Computed values

Ti$_{4}$Co$_{3}$Cu in #47 (+4.5% [100]/[010] shear strain) was studied in PBEsol+DMFT, where its Sommerfeld constant equals 31.392 mJ/(mol K²).
Mn$_{3}$Si in #194 (using the Mn$_{3}$Ge cell parameters) was studied in PBEsol+DMFT, where its Sommerfeld constant equals 68.80 mJ/(mol K²). In experiments on Mn3Si (Fm-3m), the Sommerfeld coefficient is 68.8 mJ/(mol K²) (roughly, at low temperatures, from the heat capacity, on a polycrystal).